Computed values

Calculations on pyrite-type copper disulphide with r2SCAN+rVV10 yield a N_3d(E_F) of Cu in states/(eV·Cu atom) of 0.46 and a N_3p(E_F) of S in states/(eV·S atom) of 0.45.

Calculations on the (111) surface of MgTiIrAl [F-43m] (ending in half a plane of Mg over Al, from the bulk band edges) with DFT (r2SCAN) yield a surface EA of 2.28 eV.

With hybrid DFT (HSE06), we obtain for KNaSrCl4 [Imma] a computed band gap of 6.15 eV.

With DFT (r2SCAN), we obtain for CuSe [Cmcm] a N_3d(E_F) of Cu in states/(eV·Cu atom) of 0.24 and a N_4p(E_F) of Se in states/(eV·Se atom) of 0.33.

Calculations on tetragonal Al6La [P4/nbm, no. 125] with DFT (r2SCAN) yield an average net Bader charge per La atom of 1.20 e and an average net Bader charge per Al atom of -0.20 e.

Calculations on rhombohedral Ta4C3 [R3m, no. 160] with the bands' velocities (r2SCAN, with PBEsol's spin-orbit correction) yield a r2SCAN plasma energy including any spin-orbit correction of 1.84 eV.

Calculations on tetragonal Zr2YN3 [I4/mmm, no. 139] with DFT (r2SCAN) yield a high-energy cut-off of the phonon spectrum of 74 meV.

With DFT (r2SCAN), we obtain for hexagonal AlNbTiN [P-6m2, no. 187] (remark: metallic, and in good metals electrons carry most of the heat) an electronic thermal conductivity from the Wiedemann–Franz law at 300 K of 29 W/(m·K), a B/G of 1.59, a compressional wave velocity of 7.79 km/s, a v_t of 4.56 km/s, an average sound velocity of 5.05 km/s, a Debye temperature (Θ_D) of 631 K and a theoretical minimum κ_L of 1.7 W/(m·K).

With DFT (r2SCAN), we obtain for Ca2NiCuGa [Imm2] an absorptive part of the interband relative permittivity at 0.5 eV of 56, an absorptive part of the interband relative permittivity at 0.75 eV of 43, an absorptive part of the interband relative permittivity at 1 eV of 22, an absorptive part of the interband relative permittivity at 1.25 eV of 18, an absorptive part of the interband relative permittivity at 1.5 eV of 16 and an absorptive part of the interband relative permittivity at 2 eV of 13.

With an estimate of the branch point (r2SCAN), we obtain for orthorhombic GaIn2TlTe4 [I222, no. 23] a charge neutrality level (CNL) measured from the top of the valence band of 0.14 eV.

With DFT (r2SCAN), we obtain for tetragonal Pd5MgCeP2 [P4/mmm, no. 123] a worst-axis resistivity scaling figure of merit ρ_0 × λ of 38.2 ×10⁻¹⁶ Ω m² and a degree of transport spin polarisation of -5 %.

Calculations on MnAlSi [P4/nmm] with DFT (r2SCAN) yield a G of 82 GPa and a modulus of elasticity of 204 GPa.

Calculations on rhombohedral AgAsS2O8 [R-3, no. 148] with DFT (r2SCAN) (remark: has imaginary modes; without LO-TO splitting) yield a maximum zone-center phonon frequency (no LO-TO splitting) of 1250 cm⁻¹.

With r2SCAN+rVV10 with HSE06 band edges, we obtain for an orthorhombic RuB2(110) contact to L-Mg2NF(001), coincidence cell 3 (remark: this method failed a lab check: a barrier's change between two metals on one substrate) an n-type Schottky barrier of 1.17 eV and a p-type Schottky barrier of 2.51 eV.

With r2SCAN+D3(BJ), we obtain for orthorhombic ordered Cd0.5Zn0.5S0.75Se0.25 [Cmm2, no. 35] a mean electronic dielectric constant ε_∞ of 5.750 and a n_avg (long-wavelength limit, mean over directions) of 2.398.

Calculations on trigonal RuAgCsCl6 [P312, no. 149] with MACE-MPA-0 (machine-learned potential) yield a frequency of the lowest Γ-point optical mode (negative values denote imaginary frequencies) of 31.75 cm⁻¹.

With hybrid DFT (HSE06), we obtain for neutral Zn on the Al site (13-fold site) in hexagonal Al6Zn2Fe [P-62m, no. 189] (calculated in a cell of 27 atoms) a D(E) averaged from about 0.4 eV below to about 0.4 eV above E_F of 0.318 states/eV per atom.

With DFT (r2SCAN), we obtain for orthorhombic Al3Cu2IrZr2Hf [Amm2, no. 38] a reflectivity for light of wavelength 450 nm of 46 %, a reflectivity for light of wavelength 550 nm of 50 %, a reflectivity for light of wavelength 633 nm of 53 % and a reflectivity for light of wavelength 650 nm of 53 %.

Calculations on Y4SiAs2S [P2/m] with DFT (r2SCAN) yield an unscreened Drude ħω_p of 2.04 eV, an unscreened plasma energy (minimum over polarisation directions) of 1.82 eV, a lowest plasmon excitation energy of 16.26 eV, a solar absorptance of an opaque sample of 62 %, a luminous transmittance of a 10 nm thick film of 42 % and a hyperbolic bandwidth of 0.00 eV.

Calculations on Sn0.73Zr0.27O2 glass with r2SCAN+rVV10 (remark: a learned potential made the glass) yield a vibrational specific heat (harmonic, T = 100 K) of 0.159 J/g·K, a vibrational specific heat (harmonic, T = 150 K) of 0.243 J/g·K, a vibrational specific heat (harmonic, T = 200 K) of 0.308 J/g·K, a vibrational specific heat (harmonic, T = 250 K) of 0.357 J/g·K, a vibrational specific heat (harmonic, T = 300 K) of 0.394 J/g·K and a vibrational specific heat (harmonic, T = 400 K) of 0.440 J/g·K.

With HSE06 + spin-orbit coupling, we obtain for electrons in chalcopyrite copper aluminium disulphide a peak τ-scaled power factor σS²/τ at 300 K of 9.4 ×10¹⁰ W/(m K² s), a peak τ-scaled power factor σS²/τ at 600 K of 30 ×10¹⁰ W/(m K² s) and a peak τ-scaled power factor σS²/τ at 900 K of 54 ×10¹⁰ W/(m K² s).

Calculations on tetragonal ZnIrLa2C [P4/mmm, no. 123] with DFT (r2SCAN) yield a distance between the nearest iridium and carbon atoms of 1.93 angstrom, a distance between the nearest lanthanum and carbon atoms of 2.69 angstrom and a distance between the nearest lanthanum and zinc atoms of 3.31 angstrom.

Calculations on tetragonal ordered Mg0.5Cd0.5SiAs2 [I-4, no. 82] (ε_[110] = +1.2%, uniaxial) with PBE0-1/3 yield a computed band gap of 2.88 eV.

Calculations on Bi2Se3 [P31c] (+1% biaxial strain in the (10-10) plane) with PET-MAD-S 1.6 (machine-learned potential) yield an atomic volume of 31.4 A^3/atom. Measurements on unstrained Bi2Se3 (R-3m) find a volume of 28.38 Å³/atom (diffraction).